DFT results

ZnMnCr2O6 in R3 | r²SCAN+U | per-axis rms displacement of Zn atoms from equilibrium at 0 K 0.041 angstrom | per-axis rms displacement of Mn atoms from equilibrium at 0 K 0.033 angstrom | per-axis rms displacement of Cr atoms from equilibrium at 0 K 0.035 angstrom | per-axis rms displacement of O atoms from equilibrium at 0 K 0.050 angstrom
monoclinic KDy(C2O4)(SO4)·H2O(001) slab in P21/c, terminated by O over 2 H (out of DyH2), O, S, 2 O, O, Dy (out of DyH2) and O | r²SCAN+rVV10 (remark: 4f levels left out) | occupied surface-state energy referenced to the valence band top 1.02 eV | energy of the lowest unoccupied surface state below the CBM 0.15 eV | mean of the two principal surface stresses (tension positive) 0.1 N/m
tetragonal Ag4OF2 in I4/mmm | r2SCAN | onset of interband transitions 1.78 eV | total solar absorptance of an opaque surface 81 % | visible light transmittance of a 10 nm film 71 % | spectral extent of optical hyperbolicity 0.00 eV | mean imaginary part of the interband dielectric function from 800 to 2500 nm 0.01
cubic YOF in F-43m | r2SCAN | ratio of bulk modulus to shear modulus 2.10 | longitudinal sound velocity 6.94 km/s | shear sound velocity 3.74 km/s | Debye-averaged speed of sound 4.18 km/s | Debye temperature T_D 529 K | amorphous limit of the lattice thermal conductivity 1.5 W/mK
tetragonal In4AuAg3Ba2 in P-4m2 | r2SCAN | spectral extent of optical hyperbolicity 0.00 eV | mean imaginary part of the interband dielectric function from 800 to 2500 nm 35
Y3Bi2Sb in P-3m1 | r²SCAN+rVV10 | average Bader volume per Y atom 17.2 Å³ | average Bader volume per Bi atom 44.4 Å³ | average Bader volume per Sb atom 43.1 Å³
LiSH in Ama2 | r2SCAN | V_zz(Li) -0.019 ×10²¹ V/m² | Li quadrupolar asymmetry parameter η_Q 0.19 | absolute value of the nuclear quadrupole coupling constant of lithium 0.019 MHz | frequency of the uppermost Li NQR line 0.009 MHz | V_zz(H) 2.27 ×10²¹ V/m² | H quadrupolar asymmetry parameter η_Q 0.02
rhombohedral C18H48Si4Sn in R3 | r²SCAN+rVV10 | formation energy relative to the convex hull 69 meV/atom | cohesive energy 4.04 eV per atom | density ρ 1.26 g/cm³ | formation energy per atom including spin-orbit coupling -0.186 eV per atom
monoclinic FeCr3As4 in Pm, NM calculation | r2SCAN | enthalpy of formation 0.04 eV per atom
tetragonal SnInS2 in P4/mmm | r²SCAN+rVV10, for the best-conducting or the mean polarisation | interband onset energy (interband ε₂ = 1, best-conducting or average polarisation) 0.46 eV
W5Ge3 in I4/mcm | r2SCAN | reflectance (λ = 450 nm) 54 % | reflectance (λ = 550 nm) 51 % | reflectance (λ = 633 nm) 56 % | reflectance (λ = 650 nm) 56 %
monoclinic Sn2TaSe6 in C2/m | MVS | DOS near E_F (about ±0.2 eV) 0.177 states/eV per atom
MnCoNi4 in Pmm2, at 20 GPa | PET-OMat-S (machine-learned potential) (remark: without LO-TO splitting) | highest-frequency Γ mode without LO–TO splitting 341 1/cm
cubic AgPdSrBa in F-43m | r2SCAN | Ba-5d N(E_F) per eV per Ba atom 1.00 | Sr-4d N(E_F) per eV per Sr atom 0.51 | Pd-4d N(E_F) per eV per Pd atom 0.10 | Ag-4d N(E_F) per eV per Ag atom 0.023
C15 Mo2Zr | r2SCAN | enthalpy of formation -0.13 eV per atom [experiment: formation enthalpy -17.4 kJ/mol, or -0.06011 eV/atom (powder, high-temperature direct synthesis calorimetry)]
Pt5Pd in Cmmm | r²SCAN+D3(BJ) | DOS near E_F (about ±0.2 eV) 1.680 states/eV per atom
tetragonal Au2CaSi2 in I4/mmm | Ziman's formula (on r²SCAN's electron-phonon coupling, with PBEsol's spin-orbit correction) | temperature coefficient of the phonon-limited resistivity at 300 K (r2SCAN, with any spin-orbit correction) 0.361 % per K
monoclinic OF7P in Pm | r²SCAN+rVV10 | bulk elastic modulus 9 GPa
Ru2WTa3, (101) film, t_film ≈ 9 Å, surface ∥ parent {310}_cubic | N12 | WF 3.96 eV
trigonal AuScS2 in P3m1 | AM05 | E − E(R-3m) 125.6 meV/atom
orthorhombic Zr2Sc in Cmcm | r2SCAN | shortest Sc–Zr bond length 3.17 angstrom
rhombohedral BiAu2Se in R-3m | PBEsol | density ρ 12.72 g/cm³ | mean distance to the closest neighbouring atom 2.776 angstrom | lattice parameter a 4.025 angstrom | unit-cell parameter c 19.04 angstrom | mean bond length between the Bi site and its 6 nearest neighbours 2.897 angstrom
tetragonal Ga2TiSc in P4/mmm | r2SCAN | magnetization M 0.00 μB per atom
monoclinic GaAu8Cu2 in C2/m | r2SCAN | ω_p 6.88 eV | root-mean-square Fermi velocity 10.4 ×10⁵ m/s | figure of merit ρ_0λ 11.2 ×10⁻¹⁶ Ω m² | min. plasma freq. 6.72 eV | ω_p,max 7.00 eV | figure of merit ρλ along the optimal transport axis 10.6 ×10⁻¹⁶ Ω m²